Q: What does PBEsol0 give for Ba2 O6 Sb1 Y1 [R-3, rhombohedral] (on the lattice of Ba2BiSbO6)?
A: The calculated band gap is 5.9 eV.

Q: What does r2SCAN meta-GGA give for Ge1 Ti1 [Pnma, orthorhombic]?
A: The shear modulus is 78.5 GPa and the Young's modulus is 198 GPa.

Q: What does r2SCAN meta-GGA give for Al4 Au1 Pd3 Y2 [P-4m2, tetragonal]?
A: The states at the Fermi level is 0.60 per eV per atom.

Q: What does DFT (PBEsol) give for Al5 Ga1 Sb6 [Pmm2, orthorhombic]?
A: The calculated band gap is 0.9 eV.

Q: What does r2SCAN meta-GGA give for Al3 Cu1 La1 [I4mm, tetragonal] (on the lattice of LaAuAl3)?
A: The resistivity at 300 K is 17 μΩ cm.

Q: What does r2SCAN+rVV10 give for As3 Ga1 Rb6 [P21/m, monoclinic]?
A: The mean Bader charge (Rb) is 0.71 e, the mean Bader charge (Ga) is 0.40 e and the mean Bader charge (As) is -1.55 e.

Q: What does DFT (PBEsol) give for Ba2SrNiO4 [C2/c]?
A: The bulk modulus is 83 GPa.

Q: What does r2SCAN meta-GGA give for americium oxybromide [P4/nmm, tetragonal]?
A: The magnetic moment is 2.0 μB/atom.

Task: estimate the an optimally tuned hybrid with spin-orbit coupling result for AgBiS2 [Fd-3m].
Answer: calculated band gap 0.8 eV
Experiment gives AgBiS2 (alloy, Fm-3m) a band gap of 0.98 eV (295 K, UV-Vis-NIR absorption).

Q: What does r2SCAN meta-GGA give for Al1 Fe2 Si1 [Fm-3m, cubic]?
A: The elastic constant (C11) is 404 GPa, the elastic constant (C12) is 160 GPa and the elastic constant (C44) is 161 GPa.

Q: What does r2SCAN+rVV10 give for glassy Ge32Te30S38 (at.%) (remark: a learned potential made the glass)?
A: The electronic dielectric constant is 8.48 and the static dielectric constant is 13.9.

Q: What does HSE06 hybrid DFT give for Pd3 V1 [P63/mmc, hexagonal]?
A: The density of states within about 0.2 eV of the Fermi level is 0.492 states/eV per atom and the largest spin moment on one atom is 2.216 μB.